Crystal, Symmetry, Case, experiment, Method, Volume [Å^3/atom]
Mg2Cd4Se2S3Te, Cm, -, -, DFT-r2SCAN, 27.2
CrB-type nickel monoboride, -, -, volume = 8.02 Å³/atom (diffraction), DFT-r2SCAN, 7.9
ThRhGeH, P4/nmm, -, -, DFT-r2SCAN, 16.1
Ti4AlGaO2, P-6m2, 1 + 1 superlattice, -, DFT-r2SCAN, 12.7
In3GaN2As2, Cm, -, -, SevenNet-l3i5 (machine-learned potential), 20.3
Gd2CoSi2, C2/m, -, volume = 19.35 Å³/atom (diffraction), DFT-r2SCAN, 19.3
BaB2C2, I4/mcm, -, -, DFT-PBEsol, 13.0
hexagonal yttrium indium oxide, P6_3cm, -, volume = 13.86 Å³/atom (diffraction), r2SCAN+D3, 13.9
MoNiCuAl, P4mm, -, -, DFT-PBEsol, 12.6
MgTi2NiPt2Zn2, P-4m2, -, -, DFT-r2SCAN, 14.5
ZrRuSi2, R-3m, -, -, SG4, 15.4
Sr2CuAu6Si, R-3m, -, -, DFT-r2SCAN, 22.4
CoPuF6, R-3, -, -, r2SCAN+U, 15.3
Hf3GeO8, I-42m, -, -, DFT-HSE06, 10.8
Zn2Ga10SiAs2Te13, P1, -, -, r2SCAN+rVV10, 29.1
BaVCoP2, I-4m2, at 3 GPa, -, SevenNet-l3i5 (machine-learned potential), 18.7
Li5Ag4AuSc6In4O20, C2/m, -, -, DFT-r2SCAN, 12.3
KGdSiSe4, P21, -, -, r2SCAN+rVV10, 27.6
In2Ga2AlSb5, R3m, -, -, rev-vdW-DF2, 32.0
MnP-type nickel monosilicide, -, -, volume = 12.15 Å³/atom (diffraction), DFT-r2SCAN, 11.9
Sr2Ga3Ge, Pmm2, -, -, DFT-r2SCAN, 25.2
IrO2, P42/mnm, -, volume = 10.68 Å³/atom (diffraction), HISS, 10.3
Au4C6Se3S3, P1, -, -, PET-OMAD-S (machine-learned potential), 18.4
Nb3Mo3SnGe, R3, -, -, DFT-PBEsol, 16.4